Computed values

HSE06+BSE gives trigonal Li2AgF3 (space group P-3m1) (under 1.5 GPa) a binding energy of the lowest direct exciton of 1.780 eV and an energy of the lowest bright exciton of 3.393 eV.
r²SCAN predicts that monoclinic Mg2Rh4Zn3 (space group C2/m) has a width of hyperbolic range of 0.00 eV and a mean interband ε2 from 800 to 2500 nm of 45.
HSE06+SOC predicts that tetragonal Al2GeSe (space group I-42d) has a undoped carriers of each sign (900 K) of 2.1e+15 per cm³.
r²SCAN+U+rVV10 gives C2H14CuF8N2O4V2 (space group P-1) a vibrational free energy (50 K) of 183 meV/atom, a vibrational free energy (100 K) of 182 meV/atom, a vibrational free energy (200 K) of 175 meV/atom, a vibrational free energy (298 K) of 163 meV/atom, a vibrational free energy (600 K) of 102 meV/atom and a vibrational free energy (1000 K) of -19 meV/atom.
r²SCAN predicts that the (211) surface of Li8O(SO4)3 (space group Fm-3c) (remark: perhaps lowered by a distortion) has a surface energy of 0.28 J/m².
r²SCAN gives monoclinic Na2ZnSbH (space group P2_1/m) an electron density of states mass of 1.6 m_e, an effective density of conduction states at 300 K of 5e+19 per cm³, a distance to the next conduction band of 0.00 eV, a hole mass of 0.75 m_e, a hole density of states mass of 2.9 m_e and an effective density of valence states at 300 K of 1.3e+20 per cm³.
r²SCAN+SOC predicts that Sc2Se2S (space group C2/m) has a valence split off energy of 0.34 eV, a valence spin splitting of 0.00 meV, a valence spin splitting coefficient α of 0.00 eV Å, a conduction spin splitting of 0.00 meV and a conduction spin splitting coefficient α of 0.00 eV Å.
r²SCAN predicts that Sr2LaNbN4 (space group Pmn21) (remark: signs depend on the cell's orientation) has a piezoelectric stress coefficient (e15) of 0.32 C/m², a piezoelectric stress coefficient (e24) of 0.17 C/m², a piezoelectric stress coefficient (e31) of 0.42 C/m², a piezoelectric stress coefficient (e32) of 0.60 C/m² and a piezoelectric stress coefficient (e33) of -1.75 C/m².
r²SCAN predicts that orthorhombic MgRhZn (space group Imma) has a states at the Fermi level of 0.36 per eV per atom.
HSE06 gives a randomly mixed alloy of CuAl0.5Ga0.5Te2 (space group I-42d) a calculated band gap with spin-orbit coupling of 1.55 eV and a calculated gap bowing of 0.46 eV. In the lab, CuAl0.5Ga0.5Te2 (alloy, I-42d) shows a band gap of 1.42 eV (nanostructure).
HSE06 predicts that Rb6SnF12 (space group R-3) has a calculated gap of one spin of 7.59 eV.
PBEsol predicts that trigonal ScInAl2N4 (space group P3m1) (uniaxial strain ε = -1% along [0001]) has an energy relative to the unstrained cell of 0.915 meV/atom and a uniaxial stress, positive in tension of -1.992 GPa.
HSE06 predicts that a nearest-neighbor La_Hf–v_O pair in HfZrO4 (space group Pc) (chemically ordered alloy) has a binding energy (positive if they attract) (La_Hf(0) + v_O(+2) → La_Hf–v_O(+2)) of 0.90 eV, a binding energy (positive if they attract) (La_Hf(-1) + v_O(+2) → La_Hf–v_O(+1)) of 1.17 eV, a binding energy (positive if they attract) (La_Hf(-1) + v_O(+1) → La_Hf–v_O(0)) of 1.00 eV, a binding energy (positive if they attract) (La_Hf(-1) + v_O(0) → La_Hf–v_O(-1)) of 0.33 eV, a binding energy (positive if they attract) (La_Hf(-1) + v_O(-1) → La_Hf–v_O(-2)) of 0.25 eV and a binding energy (positive if they attract) (La_Hf(-1) + v_O(-2) → La_Hf–v_O(-3)) of 0.33 eV.
HSE06 gives monoclinic Na2LiRuF6 (space group P2_1/c) a calculated least direct gap of 2.76 eV.
HSE06 gives trigonal CaCu2S2 (space group P-3m1) a calculated band gap of 2.42 eV.
r²SCAN gives cubic Ca2MgAl (space group Fm-3m) an energy of formation of -0.17 eV per atom.
r²SCAN predicts that tetragonal Li2MgPd2ZnGa2 (space group P-4m2) has a states at the Fermi level of 0.28 per eV per atom.
r²SCAN+rVV10 predicts that the L12 NbIr3(110)/tetragonal CuAlS2(101) interface has a shortest distance across of 2.26 Å and an interface dipole of 0.00874 eV.
PET-MAD-S 1.6 (machine-learned potential) predicts that Li2ZnGeTe2Se2 (space group P1) has a shear modulus (Hill average) of 15.01 GPa, a Young's modulus (Hill average) of 39.02 GPa, a Poisson's ratio (Hill average) of 0.300, a longitudinal speed of sound in a polycrystal of 3.441 km/s, a transverse speed of sound in a polycrystal of 1.841 km/s and an elastic Debye temperature of 205.4 K.
r²SCAN predicts that CaCu10Zn2 (space group Fmmm) has a net moment of 0.00 μB per atom.
MS2 predicts that orthorhombic BaPdSe2 (space group Cmcm) (remark: doubtful: it includes the strain energy of another functional's geometry) has an energy of formation of -1.25 eV per atom.
rSCAN gives tetragonal RbSrBi (space group P4/nmm) a volume of 48.6 Å³ per atom.
r²SCAN predicts that trigonal Ti9Re7Ni2 (space group P-31m) has a calculated band gap of 0.00 eV.
r²SCAN+rVV10 predicts that tetragonal In2AsP (space group I-42d) (for T = 600 K) has a frequency below which heat is carried (50%) of 34 cm-1 and a frequency below which heat is carried (90%) of 73 cm-1.
r²SCAN+rVV10 predicts that cubic TlCl (space group Pm-3m) has a volume of 27.3 Å³ per atom. Experimentally, it has a volume of 29.68 Å³/atom (diffraction).
r²SCAN+U gives Ba2CaFeO6 (space group Fm-3m) an energy of formation of -2.36 eV per atom.
HSE06+SOC gives n-type carriers in monoclinic Sr2CaSnSe4 (space group P2/m) a Seebeck coefficient at 300 K (doping 1e+18 per cm³) of -406 μV/K, a Seebeck coefficient at 300 K (doping 1e+19 per cm³) of -229 μV/K, a Seebeck coefficient at 300 K (doping 1e+20 per cm³) of -128 μV/K and a Seebeck coefficient at 300 K (doping 1e+21 per cm³) of -38 μV/K.
band alignment in G0W0 (on r²SCAN's bands) gives a (001)-oriented surface of monoclinic LaAsS4 (space group P2_1/m) (remark: the crystal distorts in a learned potential) a surface ionisation energy by G0W0 of 7.51 eV and a surface electron affinity by G0W0 at the most stable face of 4.74 eV.
r²SCAN+rVV10 predicts that orthorhombic TlCeCdTe3 (space group Cmcm) has an energy of formation of -0.99 eV per atom.
HISS gives a neutral H interstitial in LaRhGa (space group P4/nmm) (24-atom cell) a density of states within about 0.4 eV of the Fermi level of 0.515 states/eV per atom.
r²SCAN gives triclinic CrPt4 (space group P-1) a net moment of 0.00 μB per atom.
r²SCAN predicts that monoclinic SrSO4 (space group P2_1/c) has a r2SCAN gap without the coupling of 6.86 eV.